DFT results

Compound; Symmetry; Case; Theory; Remark; Result; expt.
AgAuTeSe3; P21/m; electrons; r2SCAN+SOC; The undoped crystal's own electrons and holes change the coefficient by 10 μV/K or more up to 10¹⁹ per cm³ at 300 K, up to 10²⁰ at 600 K and up to 10²⁰ at 900 K, and the second set's often at heavier doping and lower temperature too. Those values, of which some even have their sign reversed, hang on the overlap, and on giving electrons and holes the same relaxation time. r2SCAN can close a real gap. HSE06 gives these bands a gap of 0.28 eV; "Seebeck coefficient (1e+18 cm⁻³ doping, 300 K) 11 μV K⁻¹; Seebeck coefficient (1e+19 cm⁻³ doping, 300 K) -34 μV K⁻¹; Seebeck coefficient (1e+20 cm⁻³ doping, 300 K) -72 μV K⁻¹; Seebeck coefficient (1e+21 cm⁻³ doping, 300 K) -40 μV K⁻¹"; -
InLa₈Mg₂; C2/m, No. 12; (001) surface plane, 7.6 Å thick film; SOGGA; -; average DOS within approximately ±0.2 eV of the Fermi level 1.387 states/eV per atom; -
AgNa₆Br₈; Fm-3m, No. 225; -; r2SCAN+rVV10; -; "unscreened Drude plasma frequency ħω_p 0.73 eV; energy of the lowest plasmon mode 0.56 eV; energy width of the transparent range above the plasmon 0.39 eV; percentage of solar radiation absorbed by an opaque slab 91 %; daylight transmittance of a 10 nm film 94 %; mean imaginary part of the interband dielectric function from 800 to 2500 nm 0.88"; -
Ga₆Mn₆Hf; Imm2, No. 44; -; r²SCAN; -; "hafnium 5d density of states at the Fermi energy per eV per hafnium atom 0.57; manganese 3d density of states at the Fermi energy per eV per manganese atom 0.46; gallium 4s density of states at the Fermi energy per eV per gallium atom 0.030; gallium 4p density of states at the Fermi energy per eV per gallium atom 0.19"; -
Pm-3m HoTl(111) on Pmc21 AlGaN2(010) [wurtzite (10-10)]; -; -; r2SCAN+rVV10; -; "shortest interatomic distance across the interface 2.24 angstrom; interface dipole -1.24 eV"; -
sinoite (Si₂ON₂); -; interstitial chromium atom, growth conditions giving the lowest defect formation energy; r2SCAN with HSE06 band edges; -; "E_f(q = -3, E_F = E_VBM) 21.57 eV; E_f(q = -4, E_F = E_VBM) 28.58 eV"; -
CuRh₂Mg₈; C2/m, No. 12; -; r²SCAN; -; "elastic shear modulus 23.0 GPa; Young modulus 61.5 GPa; Poisson ratio 0.33; mass per unit volume 3.94 g/cm^3; incompressibility K 59.3 GPa; universal anisotropy 7.2"; -
CsScTe₂O₈; P-3m1, No. 164; -; PBEsol0; -; computed energy band gap 5.47 eV; -
Sr3Pd2Sn9; Immm; -; r²SCAN; -; density of electronic states at ε_F 0.42 per eV per atom; -
NpSr₂Tl₃S₆; C2/m, No. 12; -; r2SCAN+rVV10; -; "ΔE_hull 43 meV per atom; cohesive energy of the solid 4.30 eV/atom; mass per unit volume 6.10 g/cm^3; spin-orbit-corrected formation energy per atom -1.415 eV/atom"; -
BiAg₄F₈; R-3m, No. 166; -; r²SCAN; -; "silver 4d density of states at the Fermi energy per eV per silver atom 0.93; bismuth 6s density of states at the Fermi energy per eV per bismuth atom 0.002; bismuth 6p density of states at the Fermi energy per eV per bismuth atom 0.005; fluorine 2p density of states at the Fermi energy per eV per fluorine atom 0.23"; -
CaIn2; P63/mmc; (10-12) surface; r2SCAN+rVV10; -; surface energy γ 0.92 J m⁻²; -
TlSbF₄; C2, No. 5; -; TASK; -; computed min. direct gap 5.962 eV; -
GaPbTlF₆; P3, No. 143; -; DFT-LDA; doubtful: it relaxed to a cell whose proportions differ from the given one's by over 8%; ΔE_f -2.50 eV/atom; -
HgCd2S3; Cc; interstitial Cd; r2SCAN+rVV10 with HSE06 band edges; further charges may be stable; "transition level ε(+2/+1) measured from the VBM 1.48 eV; transition level ε(+2/+1) measured down from the CBM 0.05 eV; transition level ε(+1/0) measured from the VBM 1.51 eV; donor ionization energy (+1/0) 0.01 eV"; -
SrCu4Zn4; I4/m; -; r²SCAN; elastically unstable; "C11 91.9 GPa; C12 94.6 GPa; C13 48.5 GPa; C33 178 GPa; C44 17.6 GPa; C66 57.9 GPa"; -
TiZrHfN₃; P-3m1, No. 164; -; GGA-PBEsol; -; "lowest ω_opt(Γ) (< 0 if imaginary) 77.87 1/cm; phonon-limited basal-plane resistivity at 300 K 18.03 micro-ohm cm; ρ_ph(300 K) along c 19.45 micro-ohm cm; electron-phonon coupling strength λ 0.693; mean free path l_e of conduction electrons at 300 K 4.706 nm"; -
RhRuHf₂; P4/mmm, No. 123; (4+4) SL; r²SCAN; -; ΔE_f -0.91 eV/atom; -
AuLaSe₂; Pnnm, No. 58; -; WC; -; computed min. direct gap 1.487 eV; -
SiO₂; C222₁, No. 20; -; r²SCAN; -; "slope of E_g versus pressure 118 meV/GPa; computed hydrostatic deformation potential of the gap (dE_g/dlnV) -2.18 eV; computed V(∂E_g^dir/∂V) -1.92 eV; incompressibility K 18.5 GPa"; SiO2 (amorphous, fused silica): bulk modulus = 36.6 GPa
GaLuAg₂Se₄; I-4, No. 82; -; PBE0; without LO-TO splitting; ω_max(Γ) 238 1/cm; -
C₇H₁₀AgClN₂O₄; P-1, No. 2; -; r2SCAN+rVV10 shifted to the HSE06 gap; -; "n(0) 1.74; clamped-ion dielectric permittivity ε(∞) 3.02; refractive index at a wavelength of 589 nm 1.77; optical birefringence (λ → ∞) 0.176; 589 nm birefringence 0.194; V_d 33"; -
Au₆Pd₅Mn; Immm, No. 71; -; r²SCAN; -; atomic volume 16.2 Å^3/atom; -
C₁₅H₁₀Br₄N₂; P-1, No. 2; -; r2SCAN+rVV10; -; "ΔE_hull 356 meV per atom; cohesive energy of the solid 4.89 eV/atom; mass per unit volume 2.27 g/cm^3"; -
GaSH; Amm2, No. 38; lattice fixed to that of GaSF; HSEsol; -; computed min. direct gap 3.972 eV; -
MnCuO₂; P-1, No. 2; uniaxial [100] strain of +2%, laterally clamped; GGA-PBEsol; doubtful: two programs disagree under PBEsol; strain energy per atom 2.957 meV per atom; -
ThCr2Si2-type BaPd2As2; I4/mmm; -; GGA-PBEsol; -; computed energy band gap 0.00 eV; band gap = 0 eV (a metal, no gap)
Co₇Fe; Fmmm, No. 69; -; r²SCAN; -; "real relative permittivity (n² − k²) at 633 nm -9.7; Im(ε) at 633 nm 23"; -
Sc₂SeO₆; P321, No. 150; absolute temperature 600 K; r²SCAN; -; "heat-carrier mean free path (median) 19 nm; median velocity of the phonons responsible for heat conduction 3.7 km s⁻¹; median relaxation time of heat-carrying phonons 4.6 ps"; -
Pd₅Si; Cmcm, No. 63; -; r²SCAN; -; atomic volume 14.6 Å^3/atom; -
Li10AuN3; P-6m2; -; r²SCAN; -; "effective hole mass parallel to the ab plane 1.3 m₀; hole effective mass along the c axis 2.9 m₀"; -
InTlCl₃; R3, No. 146; -; DFT-LDA; doubtful: it includes the strain energy of another functional's geometry; ΔE_f -1.10 eV/atom; -